Calculated properties

tiemannite (HgSe) by SG4 → longitudinal wave velocity of the polycrystalline aggregate 2.948 km/s, isotropic aggregate VS 1.330 km/s, Debye temperature ΘD from the average sound velocity 145.3 K; vs experiment: Debye temperature 151 K (from elastic constants, 10 MHz pulse-echo elastic constants)